DFT results

Formula; Space group; Case; Functional; Remark; Result; experiment
RuV2; Cmcm; -; r²SCAN; -; D(E_F) 0.57 per eV per atom; -
AlCu2InTe4; I-4; aluminum on the indium site (AlIn), Δμ at the growth limit of lowest defect ΔH_f; r2SCAN+rVV10 with HSE06 band edges; -; defect formation energy E^f for a mid-gap Fermi level 0.02 eV; -
ZnSnO2; C2/m; holes; r2SCAN + spin-orbit coupling; -; "S at carrier concentration 1e+18 cm⁻³ and T = 300 K 716 uV/K; S at carrier concentration 1e+19 cm⁻³ and T = 300 K 518 uV/K; S at carrier concentration 1e+20 cm⁻³ and T = 300 K 320 uV/K; S at carrier concentration 1e+21 cm⁻³ and T = 300 K 123 uV/K"; -
AlHfIr; Pnma; -; r²SCAN; -; "ε_2 at 0.5 eV excluding the intraband (Drude) term 32; ε_2 at 0.75 eV excluding the intraband (Drude) term 45; ε_2 at 1 eV excluding the intraband (Drude) term 44; ε_2 at 1.25 eV excluding the intraband (Drude) term 31; ε_2 at 1.5 eV excluding the intraband (Drude) term 24; ε_2 at 2 eV excluding the intraband (Drude) term 19"; -
Pb3O4; P42/mbc; Sr substituting for Pb (6-fold site), 1 in 12; HSE; doubtful: the moment doesn't fit the electron count, so bands are partly filled on this k-mesh; "theoretical largest eigenvalue gap in the neighborhood of the Fermi level 1.624 eV; theoretical energy separation between the highest filled and lowest empty states 0.000 eV; total spin magnetic moment of the cell 0.763 μ_B; largest local magnetic moment (spin contribution) 0.050 μ_B"; undoped Pb3O4 (P42/mbc): band gap = 2.1 eV (powder, optical)
La4Y3; Immm; -; r²SCAN; -; net magnetization 0.00 μB per atom; -
Bi2InO4Cl; P4/mmm; -; r²SCAN; -; average electron effective mass 0.29 m0; -
F6Li2V; P42/mnm; -; r2SCAN+U; -; "shear modulus G 33.9 GPa; E 84.9 GPa; Poisson's ratio ν 0.25; crystal density 3.19 g/cm³; bulk modulus B 57.3 GPa; A_U 0.27"; -
Au2In2SSe3; C2; -; r2SCAN+rVV10; -; "elastic constant C11 37.3 GPa; elastic constant C12 29.0 GPa; elastic constant C13 16.3 GPa; elastic constant C22 51.8 GPa; elastic constant C23 27.0 GPa; elastic constant C33 57.5 GPa"; -
CaFe4(PO4)4; P-1; -; r2SCAN+U; -; "distance to the convex hull 71 meV atom⁻¹; crystal density 3.15 g/cm³"; -
Ruddlesden-Popper Ba4S10Zr3; I4/mmm; -; HSE06 + spin-orbit coupling; -; "intrinsic carrier conc. (T = 600 K) 1.3e+15 cm⁻³; intrinsic carrier conc. (T = 900 K) 1e+17 cm⁻³"; -
AlCu4Ta; F-43m; -; r2SCAN+rVV10; doubtful: it includes the strain energy of another functional's geometry; formation energy from the elements 0.06 eV per atom; -
BaPdCr2O8; P-3; Pd 3d5/2 core level; HSE; -; E_B referred to the valence-band maximum (VBM) 334.24 eV; -
Cd2Te3Zn; Cc; tellurium on the zinc site (TeZn); r2SCAN+rVV10 with HSE06 band edges; -; "double acceptor level (-1/-2) above E_v 1.39 eV; double acceptor level (-1/-2) below E_c 0.38 eV"; -
film of cubic CaS(100) on cubic Ba2MgWO6(100); -; -; r2SCAN+rVV10; -; "work of interfacial separation 1.56 J/m^2; shortest film–substrate distance 2.45 Å; interface dipole barrier 0.0261 eV"; -
C3Hf2Ta2; P-1; neutral carbon self-interstitial (C_i), 35 atoms per supercell, pure elements as reference; HSE; doubtful: it includes the strain energy of another functional's geometry; energy of formation -0.97 eV; -
PtSi2S6; P-31m; -; r2SCAN+rVV10; -; cell volume per atom 18.7 Å^3/atom; -
C8H17N5O5Zn; C2; -; r2SCAN+rVV10 shifted to the HSE06 gap; -; "n_∞ 1.61; ion-clamped dielectric constant 2.61; n at 589 nm 1.63; optical birefringence (λ → ∞) 0.110; birefringence Δn at 589 nm 0.116; reciprocal dispersive power 61"; -
Ni2Si2Th; I4/mmm; -; r²SCAN; -; cell volume per atom 15.8 Å^3/atom; volume = 15.87 Å³/atom (diffraction)
CsSmSe4; P4/nbm; -; r2SCAN+rVV10 shifted to the HSE06 gap; 4f levels left out; "theoretical absorption edge offset above E_g 1.05 eV; lowest photon energy with direct absorption coefficient α_dir ≥ 10 μm⁻¹ 2.73 eV; direct-transition absorption coefficient α(589 nm) 0.00 per μm; ideal solar cell efficiency for a 0.5 μm thick absorber with direct absorption only 7.3 %"; -
CFe2MnTa; P4/mmm; -; r²SCAN; -; "reflectance (λ = 450 nm) 54 %; reflectance (λ = 550 nm) 53 %; reflectance (λ = 633 nm) 55 %; reflectance (λ = 650 nm) 56 %"; -
CsLiHgS2; I-4m2; -; GGA-PBEsol; -; "elastic constant C13 16.41 GPa; elastic constant C33 41.46 GPa; elastic constant C44 13.73 GPa; ν (Hill average) 0.255; longitudinal wave speed c_L in a polycrystal 3.046 km s⁻¹; aggregate shear-wave velocity V_S 1.747 km s⁻¹"; -
Co2NiTa; I-4m2; [100]–[001] shear strain: +4.5%; WC; -; "electronic DOS in a window of about ±0.2 eV centered on the Fermi energy 0.880 states/eV per atom; average band velocity magnitude at E_F 2.218 10⁵ m/s; electron spin polarization in an energy window around E_F -51.15 %; largest local magnetic moment (spin contribution) 0.923 μ_B"; -
NOPa; Pnma; -; r²SCAN; -; "EFG V_zz (Pa) 12.5 ×10²¹ V/m²; η of the EFG at Pa 0.96; EFG V_zz (O) 0.34 ×10²¹ V/m²; η of the EFG at O 0.70; absolute value of the nuclear quadrupole coupling constant of oxygen 0.210 MHz; highest zero-field quadrupole resonance frequency of the O nuclei 0.058 MHz"; -
sapphire (Al2O3); -; carbon–gallium defect pair (CAl–GaAl); PBE0; C_Al–Ga_Al(-1) has rearranged away from the named sites; metastable acceptor level (0/-1) above E_v 5.16 eV; -
Fe3Ni; P63/mmc; -; GGA-PBEsol; not the ground state; net magnetization 0.75 μB per atom; -
TaFeB4; P6/mmm; -; r²SCAN; -; "bare conduction-electron plasma energy E_p 2.68 eV; ħω of the lowest plasmon 23.06 eV; solar absorptivity of the opaque material 45 %; visible light transmission (VLT) through a 10 nm film 20 %; average interband ε₂ between 800 and 2500 nm 35"; -
ScPt6Cu; P4/mmm; -; r²SCAN; -; "elastic constant C11 309 GPa; elastic constant C12 189 GPa; elastic constant C13 188 GPa; elastic constant C33 315 GPa; elastic constant C44 108 GPa; elastic constant C66 105 GPa"; -
MgRuAs; Pnma; neutral O interstitial, 24-atom cell; r²SCAN; -; electronic DOS in a window of about ±0.4 eV centered on the Fermi energy 0.394 states/eV per atom; -
Ge3Pb; P-4m2; ε_biax = +0.5% in the (110) plane; MGGAC; -; electronic DOS in a window of about ±0.2 eV centered on the Fermi energy 0.021 states/eV per atom; -
K3Np2PuSe6; C2/m; -; r2SCAN+rVV10; -; "number of electrons in occupied 3p states per K atom 6.0; barycentre of the filled part of the K 3p band referenced to the valence band edge E_v -14.30 eV; number of electrons in occupied 6d states per Np atom 1.9; number of electrons in occupied 5f states per Np atom 4.2; barycentre of the filled part of the Np 5f band referenced to the valence band edge E_v -0.53 eV; number of electrons in occupied 6d states per Pu atom 2.0"; -
Al3Y2Zn5; Ibam; -; r²SCAN; -; "number of electrons in occupied 4d states per Y atom 2.5; occupied Y 4d band center relative to the Fermi level -2.03 eV; number of electrons in occupied 3d states per Zn atom 9.9; occupied Zn 3d band center relative to the Fermi level -7.64 eV; number of electrons in occupied 3p states per Al atom 3.0; occupied Al 3p band center relative to the Fermi level -2.90 eV"; -